- ordered Ba$_{0.8}$Sr$_{0.2}$F$_{2}$ (#87): DFT (r2SCAN) Cv (T = 50 K) 17.1 J/(mol K), Cv (T = 100 K) 42.9 J/(mol K), Cv (T = 200 K) 63.6 J/(mol K), Cv (T = 298 K) 69.3 J/(mol K), Cv (T = 600 K) 73.5 J/(mol K), Cv (T = 1000 K) 74.4 J/(mol K)
- KLiTiSe3 (C2/c): r2SCAN+rVV10 Cv (T = 50 K) 55.8 J/(mol K), Cv (T = 100 K) 98.4 J/(mol K), Cv (T = 200 K) 130.2 J/(mol K), Cv (T = 298 K) 139.8 J/(mol K), Cv (T = 600 K) 147.0 J/(mol K), Cv (T = 1000 K) 148.8 J/(mol K)
- PaMn$_{2}$Si$_{2}$C (#123): DFT (r2SCAN) E$_{hull}$ 4 meV per atom, cohesion energy 5.43 eV per atom, total DOS at the Fermi energy 0.59 per eV per atom, unenhanced Sommerfeld coefficient γ 8.28 mJ/(mol K²), mass per unit volume 8.23 g/cm³, energy of formation including the spin-orbit interaction -0.478 eV per atom
- Co$_{13}$Ga$_{9}$ (#12): DFT (r2SCAN) E$_{hull}$ 46 meV per atom, cohesion energy 4.06 eV per atom, total DOS at the Fermi energy 0.58 per eV per atom, unenhanced Sommerfeld coefficient γ 30.1 mJ/(mol K²), mass per unit volume 8.63 g/cm³
- InTe (Immm): DFT (PBEsol) coefficient of linear expansion at 300 K averaged over the three principal axes 22.24 10⁻⁶/K, Grüneisen coefficient at a temperature of 300 K 2.378, isobaric heat capacity at 300 K 51.44 J/(mol K), entropy at 298.15 K 99.38 J/(mol K) [experiment: InTe (I4/mcm): heat capacity = 50.68 J/(mol K) (298.15 K, adiabatic calorimetry), standard entropy = 105.7 J/(mol K) (298 K)]
- VHf$_{2}$S$_{3}$Se$_{3}$ (#156), at the lattice parameters of VPt$_{2}$S$_{3}$Se$_{3}$: PBEsol+DMFT Sommerfeld coefficient γ 32.571 mJ/(mol K²)
- HoPd2Si (Pnma, orthorhombic): DFT (r2SCAN) E$_{hull}$ 0.0 meV per atom, total DOS at the Fermi energy 0.33 per eV per atom, unenhanced Sommerfeld coefficient γ 3.08 mJ/(mol K²), mass per unit volume 9.75 g/cm³
- Mg$_{3}$NiAg$_{2}$In$_{3}$ (#189): DFT (r2SCAN) E$_{hull}$ 3 meV per atom, cohesion energy 2.71 eV per atom, total DOS at the Fermi energy 0.35 per eV per atom, unenhanced Sommerfeld coefficient γ 7.47 mJ/(mol K²), mass per unit volume 6.70 g/cm³
- BaMgSi (#62): DFT (PBEsol) lowest optical-branch frequency at the BZ center (negative for an imaginary mode) 61.39 cm-1, coefficient of linear expansion at 300 K averaged over the three principal axes 18.35 10⁻⁶/K, Grüneisen coefficient at a temperature of 300 K 1.358, isobaric heat capacity at 300 K 72.12 J/(mol K), entropy at 298.15 K 104.91 J/(mol K)
- MgTi$_{3}$Pt$_{4}$ (#51): DFT (r2SCAN) E$_{hull}$ 44 meV per atom, cohesion energy 5.75 eV per atom, total DOS at the Fermi energy 0.55 per eV per atom, unenhanced Sommerfeld coefficient γ 10.48 mJ/(mol K²), mass per unit volume 12.71 g/cm³, energy of formation including the spin-orbit interaction -0.930 eV per atom
- ZrCo5Al2 (R-3m): PBEsol+DMFT Sommerfeld coefficient γ 45.280 mJ/(mol K²)
- Pd5Ga3 (Pbam): DFT (r2SCAN) E$_{hull}$ 13 meV per atom, cohesion energy 4.26 eV per atom, total DOS at the Fermi energy 0.39 per eV per atom, unenhanced Sommerfeld coefficient γ 7.36 mJ/(mol K²), mass per unit volume 10.57 g/cm³
- Al5P3Sb2 (I-4m2): DFT (PBEsol) lowest optical-branch frequency at the BZ center (negative for an imaginary mode) 54.20 cm-1, coefficient of linear expansion at 300 K averaged over the three principal axes 2.673 10⁻⁶/K, Grüneisen coefficient at a temperature of 300 K 0.373, isobaric heat capacity at 300 K 216.8 J/(mol K), entropy at 298.15 K 270.6 J/(mol K)
- CsAgBr$_{2}$ (#63): r2SCAN+rVV10 Cv (T = 50 K) 68.0 J/(mol K), Cv (T = 100 K) 88.8 J/(mol K), Cv (T = 200 K) 96.8 J/(mol K), Cv (T = 298 K) 98.4 J/(mol K), Cv (T = 600 K) 99.6 J/(mol K), Cv (T = 1000 K) 99.6 J/(mol K)
- D03 Ta$_{3}$W: DFT (r2SCAN) Cv (T = 50 K) 35.6 J/(mol K), Cv (T = 100 K) 73.6 J/(mol K), Cv (T = 200 K) 92.0 J/(mol K), Cv (T = 298 K) 96.4 J/(mol K), Cv (T = 600 K) 98.8 J/(mol K), Cv (T = 1000 K) 99.6 J/(mol K)
- Co2PtTe6 (P-31m): r2SCAN+rVV10 E$_{hull}$ 11 meV per atom, cohesion energy 3.72 eV per atom, total DOS at the Fermi energy 0.41 per eV per atom, unenhanced Sommerfeld coefficient γ 8.73 mJ/(mol K²), mass per unit volume 8.53 g/cm³, energy of formation including the spin-orbit interaction -0.258 eV per atom